Y₄NO₃ [Pm3̄m] by TPSS => formation energy -2.71 eV/atom
Au₂Ca₃Ge₄ [C2/m] by r2SCAN => formation energy -0.68 eV/atom
Fe2(SeO3)3 [P63/m] by HSE06 => formation energy -1.10 eV/atom; vs observed: Fe2(SeO3)3 (phase not stated): formation enthalpy = -1706.2 kJ/mol (298 K)
CeRh3 [Pm-3m] by PET-OMATPES (a learned potential that was trained on r2SCAN), at its own relaxed structure and not DFT's => formation energy -0.66 eV/atom
Ti₂CaN₃ [P3̄m1] by r2SCAN => formation energy -1.73 eV/atom
ordered Hg₀.₅Zn₀.₅Se₀.₅Te₀.₅ [P3m1] by HSE06 (remark: doubtful: it includes the strain energy of another functional's geometry) => formation energy -0.45 eV/atom
GeRu₂O₇ [Pnma] by r2SCAN+rVV10 => formation energy -1.24 eV/atom
Th3Ge2 [P4/mbm] by r2SCAN => formation energy -0.75 eV/atom
Al₂ZnAu₄ [Pbam] by r2SCAN => formation energy -0.28 eV/atom
sodium hexatitanate [C2/m] by vdW-DF-cx => formation energy -3.02 eV/atom; vs observed: formation enthalpy = -6320 kJ/mol (powder, 298.15 K, hydrofluoric acid solution calorimetry)
HfSeH2 [R3m] by PET-OMAD-S (machine-learned potential) => formation energy -0.83 eV/atom
ordered Cd₀.₅Zn₀.₅S [Pmc2₁] by r2SCAN+D3(BJ) => formation energy -0.93 eV/atom
HfSiO4 [I41/amd] by HSE06 => formation energy -3.31 eV/atom; vs observed: formation enthalpy = -2050 kJ/mol, or -3.542 eV/atom (powder, 298 K, drop solution calorimetry)
cubic titanium tetrabromide by PBE => formation energy -1.24 eV/atom; vs observed: formation enthalpy = -619 kJ/mol (cubic)
AlCu₁₆B₁₅OSe₃₁ [P1] by r2SCANh => formation energy -0.30 eV/atom
Fe₅Sm₃O₁₂ [Ia3̄d] by r2SCAN+U => formation energy -2.56 eV/atom
ZrHfAsTe [R3m] by r2SCAN+rVV10 => formation energy -1.02 eV/atom
Al₂Ru₃Ta [P4/mmm] by r2SCAN => formation energy -0.74 eV/atom
Sn₃PdNi₂Sc₃ [P6̄2m] by r2SCAN => formation energy -0.69 eV/atom
AgSe₂O₅ [C2/c] by SevenNet-0+D3(BJ) (machine-learned potential) => formation energy -0.63 eV/atom
CaBi [C2/m] by r2SCAN => formation energy -0.86 eV/atom
ScAuTe2 [R3m] by MACE-MPA-0 (machine-learned potential) => formation energy -0.78 eV/atom
InBiBa₂S₅ [Cmc2₁] by AM05 (remark: doubtful: it includes the strain energy of another functional's geometry) => formation energy -1.38 eV/atom
MoTiN₂ [P6₃/mmc] by WC (remark: doubtful: it includes the strain energy of another functional's geometry) => formation energy -1.20 eV/atom